Crystal	Symmetry	System	lab value	Theory	Remark	Result
ScTeY₂	#38	-	-	r2SCAN+rVV10	-	ωp 1.92 eV; √⟨v_F²⟩ 3.05 ×10⁵ m/s; bulk resistivity × electron mean free path 42.3 ×10⁻¹⁶ Ω m²; minimum plasma frequency 1.10 eV; maximum Drude plasma frequency 2.81 eV; ρ0λ along the best axis 20.1 ×10⁻¹⁶ Ω m²
AlCTa₂ MAX phase	#194	-	-	DFT-r2SCAN	-	rms Fermi velocity 6.86 10⁵ m/s; a-axis plasma frequency 5.96 eV; plasma frequency ωp along b 5.96 eV; c-axis plasma energy ħω_p 2.49 eV
Ag₂ZnSnS₄ (110) (I4̄2m) on a ZnS (101̄0) (P6₃mc) [4H polytype] substrate	-	-	-	r2SCAN+rVV10	-	W_sep 0.544 J/m2; shortest interatomic distance across the interface 2.10 angstrom; interface dipole 0.498 eV
HfMnO₈Sb₂	#65	at 600 kelvin	-	r2SCAN+U	-	3rd-order/2nd-order force ratio in percent for thermal displacements with classical statistics 19; percent 4-phonon contribution to τ⁻¹ of heat-carrying phonons 8; Wigner coherence term as a percentage of total κL 6
NiO₈S₂	#146	-	-	r2SCAN+U	-	average QTAIM charge of Ni 1.52 e; average QTAIM charge of S 4.10 e; average QTAIM charge of O -1.22 e
MgCrF5	C2/c	-	-	r2SCAN+U	-	me*[001] 0.92 m_0
Cs₂O₆Se₂Sr	#166	-	-	DFT-r2SCAN	-	E above hull 2 meV per atom; cohesive energy Ec 4.09 eV per atom; density 4.48 g/cc
AlBiHf₃N₂	#51	-	-	DFT-r2SCAN	-	magnetization M 0.00 μ_B/atom
marcasite-type RuSb2	Pnnm	-	-	DFT-r2SCAN	-	elastic compliance S11 at 0 K 5.03 1/TPa; elastic compliance S22 at 0 K 3.84 1/TPa; elastic compliance S33 at 0 K 5.62 1/TPa; elastic compliance S12 at 0 K -1.27 1/TPa; elastic compliance S13 at 0 K -1.71 1/TPa; elastic compliance S23 at 0 K -0.17 1/TPa
copper dialuminide	#11	-	CuAl2 (I4/mcm): volume 14.96 Å³/atom (diffraction)	DFT-PBEsol	-	V/N 14.2 A^3/atom
Co₅Pt₂Rh	#139	-	-	GAM	-	DOS near EF (about ±0.4 eV) 1.087 states/eV per atom; spin polarization near EF -69.32 %; max. atomic spin moment ms 1.983 μB
GePt₃	#140	-	-	DFT-r2SCAN	-	bulk modulus 222 GPa
FeSi-type manganese monosilicide	-	-	formation enthalpy -14.48 kcal/mol, or -0.314 eV/atom (298 K)	DFT-r2SCAN	-	enthalpy of formation -0.32 eV per atom
MgAgAs-type AuPbY	-	-	-	DFT (LDA)	-	enthalpy of formation -0.78 eV per atom
CaAu2O4	I41/a	-	-	DFT-r2SCAN	-	√⟨u²⟩ per Cartesian component for Ca at 0 K 0.049 angstrom; √⟨u²⟩ per Cartesian component for Au at 0 K 0.027 angstrom; √⟨u²⟩ per Cartesian component for O at 0 K 0.053 angstrom
MgPbSSe	#123	-	-	PET-MAD-S 1.6 (machine-learned potential)	-	bulk modulus B 60 GPa
HfPtSi	#62	-	-	HSE06+SOC	-	Seebeck coefficient Sa of the undoped material at 300 K 28 μV/K; Seebeck coefficient Sa of the undoped material at 600 K 51 μV/K; Seebeck coefficient Sa of the undoped material at 900 K 44 μV/K; Seebeck coefficient along b at zero doping and T = 300 K -27 μV/K; Seebeck coefficient along b at zero doping and T = 600 K -38 μV/K; Seebeck coefficient along b at zero doping and T = 900 K -39 μV/K
InTaO3	R-3	-	-	DFT-r2SCAN	-	enthalpy of formation -2.43 eV per atom
In₃PtSc₄	#123	(110) surface plane, 11.4 Å thick layer	-	DFT-PBEsol	-	DOS near EF (about ±0.2 eV) 0.750 states/eV per atom
aluminum arsenide	#136	-	AlAs (F-43m): formation enthalpy -27.8 kcal/mol (298 K)	DFT-PBEsol	-	enthalpy of formation -0.36 eV per atom
Cl₂I₄K₂Ti	#12	-	-	DFT-PBEsol	doubtful	average electronic part of the relative permittivity 5.582; orientationally averaged refractive index in the long-wavelength limit 2.363
Mn₃Cm₂Sb₃O₁₄	#12	-	-	r2SCAN+U	-	number of electrons in occupied 3d states per Mn atom 5.1; manganese 3d band centre (filled states only, valence band top at zero) -3.16 eV; Cm 6d orbital occupancy per atom 1.1; occupied Cm 6d band center relative to the VBM -3.92 eV; Cm 5f orbital occupancy per atom 7.1; occupied Cm 5f band center relative to the VBM -1.36 eV
scandium metaphosphate	#9	(110) surface plane	-	DFT-r2SCAN	-	γ_surf 0.98 J/m2
SbSe₄Sr₃	#139	-	-	r2SCAN+rVV10	-	reflectance at a wavelength of 450 nm 15 %; reflectance at a wavelength of 550 nm 10 %; reflectance at a wavelength of 633 nm 62 %; reflectance at a wavelength of 650 nm 64 %
Ag₅F₁₂Sc₂	#12	-	-	DFT-r2SCAN	-	energy separation to the next valence band of the same spin 0.00 eV
MoTe₂ (001) (P2₁/m) on a TaMoN (001) (P4/nmm) substrate	-	-	-	r2SCAN+rVV10	-	W_sep 1.17 J/m2; shortest interatomic distance across the interface 2.86 angstrom; Φ(MoTe₂) − Φ(TaMoN) 1.92 eV
Mn3PSe8	R-3m	at 600 K	-	r2SCAN+rVV10	-	lattice contribution to the thermal conductivity along a within one grain of size 100 nm 7.0 W m-1 K-1; lattice contribution to the thermal conductivity along b within one grain of size 100 nm 7.0 W m-1 K-1; grain-interior phonon thermal conductivity parallel to c at 100 nm grain size 0.61 W m-1 K-1
Zr6PdAl2	P-62m	-	-	DFT-r2SCAN	-	bulk modulus B 110 GPa
Ag₂AuGeTe₄	#121	-	-	r2SCAN+rVV10	-	reflectance at a wavelength of 450 nm 29 %; reflectance at a wavelength of 550 nm 22 %; reflectance at a wavelength of 633 nm 26 %; reflectance at a wavelength of 650 nm 28 %
F₆PdTl₂	#164	-	-	DFT-HSE06	-	V/N 17.3 A^3/atom
I₆Li₂Tc	#148	-	-	r2SCAN+rVV10	-	magnetization M 0.00 μ_B/atom
Ga₂Pd₅Sn	#140	-	-	DFT-r2SCAN	-	gallium electric field gradient (Vzz) 2.31 ×10²¹ V/m²; EFG asymmetry parameter η at the Ga site 0.63; magnitude of CQ(Ga) 9.55 MHz; highest nuclear quadrupole resonance frequency of gallium 5.08 MHz; tin electric field gradient (Vzz) -3.34 ×10²¹ V/m²; EFG asymmetry parameter η at the Sn site 0.00